Calculated properties

Within DFT-PBEsol, Ni9Ge [P4/mmm, No. 123] is found to have an incompressibility of 216 GPa. Within DFT-r2SCAN, TaCrBa2O6 [P63/mmc, No. 194] is found to have an incompressibility of 152 GPa. Within r2SCAN+rVV10, PtTl [P6/mmm] is found to have an incompressibility of 123 GPa. Within DFT-PBEsol, Al3NiPtPdZr3 [P-6, No. 174] is found to have an incompressibility of 155 GPa. Measurements on InTe (Fm-3m) find a bulk modulus of 69.7 GPa (6-coordinate). Within r2SCAN+rVV10, NaCl-type indium monotelluride is found to have an incompressibility of 50 GPa. Within PET-MAD-S 1.6 (machine-learned potential), ordered SrGa1.5Al2.5 [P-4m2, No. 115] is found to have an incompressibility of 54 GPa. Within DFT-r2SCAN, RhNi3Sr2Ge4 [P-4m2, No. 115] is found to have an incompressibility of 97 GPa. Within DFT-r2SCAN, GaFeSc [Imma, No. 74] is found to have an incompressibility of 105 GPa. V2Bi24O41 [P222, No. 16] was studied in DFT-r2SCAN, where its incompressibility equals 56 GPa. YScAu [Pnma] was studied in DFT-r2SCAN, where its incompressibility equals 81 GPa. Within r2SCAN+rVV10, C36H30N4 [P-1] is found to have an incompressibility of 10 GPa. Within PET-MAD-S 1.6+D3(BJ) (machine-learned potential), Na4ZnP2 [R-3m] is found to have an incompressibility of 27 GPa. Au2Pd3Mn3 [Cmmm, No. 65] was studied in DFT-r2SCAN, where its incompressibility equals 144 GPa. Experiment gives Ru4LaP12 (Im-3) a bulk modulus of 170 GPa (synchrotron powder XRD in diamond anvil cell to 10 GPa). Within PET-MAD, Reuss's bound at 300 K, on a structure that the potential relaxed and DFT didn't, Ru4LaP12 [Im-3, No. 204] is found to have an incompressibility of 126 GPa. Within DFT-r2SCAN, Zn2Ag2Ba3 [Immm, No. 71] is found to have an incompressibility of 22 GPa. Al13Cr4Ge4 [F-43m, No. 216] was studied in DFT-r2SCAN, where its incompressibility equals 105 GPa. Within DFT-r2SCAN, Mn4Co3Ni [Fmm2] is found to have an incompressibility of 301 GPa. Within DFT-r2SCAN, Al3IrRu2Sc3 [P-62m, No. 189] is found to have an incompressibility of 137 GPa. Within vdW-DF-cx, MgSn3N4 [Pm-3m] is found to have an incompressibility of 150 GPa. Ni7Si [Fm-3m, No. 225] was studied in DFT-PBEsol, where its incompressibility equals 233 GPa. Within r2SCAN+rVV10, NbSr3As3O [Pnma, No. 62] is found to have an incompressibility of 49 GPa. Within DFT-PBEsol, Ga4RuCo3 [I4/mmm, No. 139] is found to have an incompressibility of 207 GPa. Within MACE-MPA-0 (machine-learned potential), NbAgNa2O4 [I-42m, No. 121] is found to have an incompressibility of 46 GPa. NpCuTe2 [P21/c, No. 14] was studied in DFT-r2SCAN, where its incompressibility equals 51 GPa. Within DFT-r2SCAN, IrCu2O5 [C2/c, No. 15] is found to have an incompressibility of 157 GPa. Ir2SrO6 [C2/m, No. 12] was studied in DFT-r2SCAN, where its incompressibility equals 105 GPa. Cs2CdSnTe4 [I-42m] was studied in r2SCAN+rVV10, where its incompressibility equals 19 GPa. Within DFT-r2SCAN, Ga3Ba3Si [Imm2, No. 44] is found to have an incompressibility of 30 GPa. Within DFT-PBEsol, SrPtZn [P4/nmm] is found to have an incompressibility of 62 GPa. Within DFT-r2SCAN, MgSbTe2I [C2/m, No. 12] is found to have an incompressibility of 23 GPa. Within DFT-r2SCAN, Ti4Si2CN [P-3m1, No. 164] is found to have an incompressibility of 183 GPa. Pt4Au5 [I4/mmm] was studied in DFT-r2SCAN, where its incompressibility equals 202 GPa.